In2Ga2As3Sb (space group Amm2); PET-MAD-S 1.6 (machine-learned potential); mean atomic volume 27.1 Å³/atom
α-quartz beryllium difluoride, conduction electrons; HSE06 with spin–orbit coupling; absolute Seebeck coefficient S(T = 900 K) at doping level N = 1e+18 cm⁻³ -580 uV/K; absolute Seebeck coefficient S(T = 900 K) at doping level N = 1e+19 cm⁻³ -383 uV/K; absolute Seebeck coefficient S(T = 900 K) at doping level N = 1e+20 cm⁻³ -194 uV/K
(2 0 1)-oriented MoCo surface (space group No. 123); r2SCAN; work function 4.51 eV
Ba$_2$MgAs$_2$ (space group No. 36); r2SCAN with spin–orbit coupling (remark: The undoped crystal's own electrons and holes change the coefficient by 10 μV/K or more up to 10¹⁸ per cm³ at 900 K, and the second set's often at heavier doping and lower temperature too. Those values hang on the gap, and on giving electrons and holes the same relaxation time. r2SCAN usually makes a gap too narrow. HSE06 gives these bands a gap of 1.40 eV); intrinsic σ/τ along the a axis at 600 K 9.5e-05 ×10¹⁸ per Ω m s; intrinsic σ/τ along the a axis at 900 K 0.0077 ×10¹⁸ per Ω m s; σ$_{bb}$/τ at zero doping and T = 600 K 2.3e-05 ×10¹⁸ per Ω m s; σ$_{bb}$/τ at zero doping and T = 900 K 0.0017 ×10¹⁸ per Ω m s; intrinsic c-axis conductivity per unit relaxation time (σ$_c$/τ) at T = 600 K 3.2e-05 ×10¹⁸ per Ω m s; intrinsic c-axis conductivity per unit relaxation time (σ$_c$/τ) at T = 900 K 0.0029 ×10¹⁸ per Ω m s
Sr$_5$Rh$_2$Ag (space group No. 140); r2SCAN; mean atomic volume 31.7 Å³/atom
Li$_4$Ni$_3$Co$_3$Sn$_2$O$_{16}$ (space group No. 8); r2SCAN+U; ⟨q$_{Bader}$⟩(Li) 0.89 e; ⟨q$_{Bader}$⟩(Ni) 1.49 e; ⟨q$_{Bader}$⟩(Co) 1.58 e; ⟨q$_{Bader}$⟩(Sn) 2.56 e; ⟨q$_{Bader}$⟩(O) -1.12 e
C$_{12}$H$_{20}$CoN$_2$O$_{12}$ (space group No. 2); r2SCAN+U+rVV10; electron effective mass at 21° from [101] 2.5 m_0; electron effective mass at 18° from [10−1] 4.3 m_0; effective electron mass at 9° to the b* axis 15 m_0
zinc tin antimonide (space group No. 122); HSE06; calculated widest DOS gap near the Fermi level E$_F$ 0.414 eV; calculated ε(lowest unoccupied) − ε(highest occupied) 0.414 eV [experiment: band gap = 0.4 eV]
Tb$_2$MgGe$_2$ (space group No. 127); HSE06; undoped electrical conductivity over relaxation time at room temperature 160 ×10¹⁸ per Ω m s; undoped electrical conductivity over relaxation time at 600 K 160 ×10¹⁸ per Ω m s; undoped electrical conductivity over relaxation time at 900 K 160 ×10¹⁸ per Ω m s
UMnGa$_5$ (space group No. 123); r2SCAN; formation energy -0.33 eV atom⁻¹
bixbyite lutetium sesquioxide, zirconium incorporated on the lutetium sublattice ($\mathrm{Zr_{Lu}}$), position 8a, x/a = 0, y/b = 0, z/c = 0; r2SCAN with HSE06 band edges (remark: further charges may be stable); charge-state transition level (0/+1) referenced to the VBM 4.38 eV; charge-state transition level (0/+1) under the CBM 0.98 eV
La$_2$CuAu (space group No. 38); r2SCAN; density of states at the Fermi energy 0.63 per eV per atom